Sr2Cu2GaGe3 (Amm2)
functional: optB88-vdW
volume per atom: 21.9 Å³ per atom

LiSnAs (R-3m), -2% biaxial strain in the (10-10) plane
functional: SOGGA
volume per atom: 20.8 Å³ per atom

rhombohedral Ga2O3 (R-3), at p = 3 GPa
functional: PET-OMat-S+D3(BJ) (machine-learned potential)
volume per atom: 10.2 Å³ per atom
observed: Ga2O3 (C2/m) at ambient pressure: volume = 10.44 Å³/atom (273 K, diffraction)

monoclinic Na2MnI5 (Cm)
functional: r2SCAN+U+rVV10
volume per atom: 37.4 Å³ per atom

TiMnO3-II, at p = 5 GPa
functional: PET-OMat-S (machine-learned potential)
volume per atom: 10.8 Å³ per atom
observed: TiMnO3 (R-3) at ambient pressure: volume = 10.89 Å³/atom (diffraction)

YPt3Ga2 (P63/mmc)
functional: DFT-r2SCAN
volume per atom: 17.1 Å³ per atom

orthorhombic Mg2NbN3 (Ccc2)
functional: DFT-r2SCAN
volume per atom: 15.2 Å³ per atom

orthorhombic Cs2SeS2 (Cmc2_1), -1% [001] uniaxial strain
functional: DFT-r2SCAN
volume per atom: 35.6 Å³ per atom

trigonal La3PtGa5O14 (P321)
functional: DFT-r2SCAN
volume per atom: 13.2 Å³ per atom

hexagonal Fe2BP3O12 (P6_3/m)
functional: vdW-DF-cx
volume per atom: 11.5 Å³ per atom
observed: volume = 11.52 Å³/atom (293 K, diffraction)

ThCr2Si2-type BaPd2As2
functional: HSEsol
volume per atom: 20.2 Å³ per atom

hexagonal VSi2
functional: PET-OMATPES (a learned potential that was trained on r2SCAN), at its own relaxed structure and not DFT's
volume per atom: 12.5 Å³ per atom
observed: volume = 12.82 Å³/atom (diffraction)

orthorhombic CH3SiNO (Pnma), (001) in-plane biaxial strain of +2%
functional: r2SCAN+D3(BJ)
volume per atom: 12.5 Å³ per atom

alpha-CdSO4, at p = 8 GPa
functional: DFT-PBEsol
volume per atom: 11.2 Å³ per atom
observed: CdSO4 (Pmn21) at ambient pressure: volume = 12.12 Å³/atom (diffraction)

D022 TaAl3 (I4/mmm)
functional: EAM (force field)
volume per atom: 16.8 Å³ per atom
observed: volume = 15.75 Å³/atom (293 K, diffraction)

ilmenite-type CaSnO3
functional: DFT (LDA)
volume per atom: 13.1 Å³ per atom
observed: volume = 13.29 Å³/atom (diffraction)

monoclinic NiZr2Te4 (Cm)
functional: r2SCAN+rVV10
volume per atom: 26.0 Å³ per atom

tetragonal V2MnOs2 (I4mm)
functional: DFT-PBEsol
volume per atom: 12.8 Å³ per atom

orthorhombic Ra5Nb5O17 (Immm)
functional: DFT-r2SCAN
volume per atom: 15.0 Å³ per atom

tetragonal ordered Zn0.8Cd0.2S0.6Se0.4 (I4mm)
functional: DFT-r2SCAN
volume per atom: 19.4 Å³ per atom

hexagonal RuB (P6_3/mmc)
functional: DFT-r2SCAN
volume per atom: 10.1 Å³ per atom

tetragonal MnGa2 (P4/mmm)
functional: DFT-r2SCAN
volume per atom: 16.3 Å³ per atom

orthorhombic Sr2La2CoRh (Amm2), superlattice with a 1 + 1 repeat
functional: DFT-HSE06
volume per atom: 32.1 Å³ per atom

orthorhombic NbMoSe4 (Cmm2)
functional: GFN1-xTB (tight binding)
remark: doubtful: it relaxed to a cell whose proportions differ from the given one's by over 8%
volume per atom: 18.7 Å³ per atom

monoclinic Ge3Si6C (Cm)
functional: BEEF-vdW
volume per atom: 19.3 Å³ per atom

monoclinic ordered Sn0.4Si0.1Ge0.5 (Cm)
functional: PET-OMat-S (machine-learned potential)
volume per atom: 28.1 Å³ per atom

tetragonal Ac3Ta2N5S2 (I4/mmm)
functional: DFT-r2SCAN
volume per atom: 17.2 Å³ per atom

orthorhombic SrZrO3 (Pnma), (100) in-plane biaxial strain of +3%
functional: DFT-PBEsol
volume per atom: 14.2 Å³ per atom
observed: unstrained SrZrO3 (Pnma): volume = 13.79 Å³/atom (diffraction)

orthorhombic YAgSSe (Cmm2), +2.25% [010] uniaxial strain
functional: r2SCAN+D3(BJ)-ATM
volume per atom: 23.1 Å³ per atom

trigonal HfSn2S3Se3 (P3m1)
functional: r2SCAN+D3(BJ)
volume per atom: 24.3 Å³ per atom

InCrFBrCl (Pmm2), 2 + 2 superlattice
functional: DFT-r2SCAN
volume per atom: 22.3 Å³ per atom

monoclinic HfPtHg (P2_1/m)
functional: DFT-r2SCAN
volume per atom: 18.7 Å³ per atom